[revPBE+D3] AuBe5-type ZrNi5 (F-43m, No. 216): formation energy = -0.33 eV per atom [experiment: formation enthalpy = -210 kJ/mol]
[rVV10] D019 YMg3 (P63/mmc): density of states within about 0.2 eV of the Fermi level = 0.835 states/eV per atom
[r²SCAN and PBEsol+U] FeMo3S4 (P-1, No. 2): strongest infrared line = 403 cm-1, strongest infrared line's intensity = 297 km/mol, total infrared intensity = 1988 km/mol, highest polar longitudinal frequency = 408 cm-1
[r²SCAN] YMgCu2Ge2 (P-3m1, No. 164): formation energy = -0.50 eV per atom
[r²SCAN] Ca2Ru12P7 (P-6, No. 174): mean Bader basin volume (Ca) = 11.9 Å³, mean Bader basin volume (Ru) = 15.0 Å³, mean Bader basin volume (P) = 13.6 Å³
[r²SCAN] VAu2Zn (P4/mmm): net magnetic moment = 0.00 μB per atom
[r²SCAN shifted to the HSE06 gap] Ag2BiSbSe4 (Imma): calculated onset above band gap = 0.84 eV, onset of direct absorption at 10 per μm = 1.57 eV, direct absorption at 589 nm = 38 per μm, efficiency of an ideal solar cell 0.5 μm thick by direct absorption = 9.8 %
[r²SCAN] Y3Mg2Sb3O14 (R-3m, No. 166): electrons per atom (filled shells, Y 4d) = 1.1, band centre from the valence band top (filled shells, Y 4d) = -2.11 eV, electrons per atom (filled shells, Sb 5s) = 0.7, band centre from the valence band top (filled shells, Sb 5s) = -7.76 eV, electrons per atom (filled shells, Sb 5p) = 1.1, band centre from the valence band top (filled shells, Sb 5p) = -4.48 eV
[r²SCAN] ScZrAuIn (P4mm): colour CIELAB (L*) = 73, colour CIELAB (a*) = 2, colour CIELAB (b*) = 2, colour CIELAB (C*) = 3
[r²SCAN] Au2InSn (Pmmn, No. 59): resistivity times mean free path along worst axis = 15.4 ×10⁻¹⁶ Ω m²
[r²SCAN+rVV10] Tl2PbPaBr8 (P2/m, No. 10): energy above hull = 79 meV/atom, cohesive energy = 3.45 eV/atom, density = 5.38 g/cm³, formation energy with spin-orbit coupling = -1.183 eV/atom
[r²SCAN+rVV10] Cd4Te3S (Pmm2): nearest neighbours (Cd–S) = 2.56 Å, nearest neighbours (Cd–Te) = 2.79 Å
[GGA-PBEsol] LiSb3O4Br2 (Amm2, No. 38), on the lattice of LiSb3O4Cl2: lowest optical phonon at the zone centre (negative if imaginary) = 81.21 cm⁻¹, mean electronic relative permittivity = 6.857, long-wavelength refractive index (mean over directions) = 2.619
[r²SCAN+rVV10] zinc-blende CdSe (F-43m): electrons per atom (filled shells, Cd 4d) = 10, band centre from the valence band top (filled shells, Cd 4d) = -7.84 eV, electrons per atom (filled shells, Se 4p) = 5.2, band centre from the valence band top (filled shells, Se 4p) = -2.00 eV
[r²SCAN] BaPtSi2 (Cmcm): calculated band gap = 0.00 eV
[r²SCAN] BaSrCu4Si2 (P-6m2, No. 187): elastic constant (C11) = 164 GPa, elastic constant (C12) = 54.9 GPa, elastic constant (C13) = 21.1 GPa, elastic constant (C33) = 108 GPa, elastic constant (C44) = 12.0 GPa
[r²SCAN+rVV10] KAgSe (P4/nmm): density = 4.93 g/cm³, energy above competing phases = 8 meV/atom, cohesive energy = 3.06 eV/atom [experiment: density = 4.84 g/cm³ (PbFCl type, X-ray density, X-ray diffraction)]
[r²SCAN] GeSbTe3 (R-3, No. 148), carriers: holes, per-atom: 0.1: superconducting temperature with 0.1 holes per atom in r2SCAN = 0.0 K, superconducting temperature by anisotropic theory with 0.1 holes per atom in r2SCAN = 0.0 K, electron-phonon coupling λ with 0.1 holes per atom in r2SCAN = 0.26, logarithmic mean energy of the phonons that couple with 0.1 holes per atom in r2SCAN = 7.1 meV
[r²SCAN+U] β-VO(SO4): formation energy = -1.93 eV per atom [experiment: VO(SO4) (phase not stated): formation enthalpy = -1309 kJ/mol (298 K)]
[r²SCAN] thortveitite-type Mg2As2O7 (C2/m, No. 12): mean electronic permittivity = 2.97
[GGA-PBEsol] InGaAlAs3 (P3m1, No. 156): formation energy = -0.29 eV per atom
[r²SCAN] Ca4HfAs4 (P21/c): density = 4.42 g/cm³, energy above competing phases = 63 meV/atom, cohesive energy = 4.21 eV/atom
[r²SCAN+rVV10] Pmmn RuB2(110) grown on Pnma SrY2O4(001): shortest distance across = 1.42 Å, interface dipole = 2.29 eV
[HSE] YPd2Zn3 (P6/mmm, No. 191) (remark: without LO-TO splitting): highest zone-center phonon frequency = 252 cm⁻¹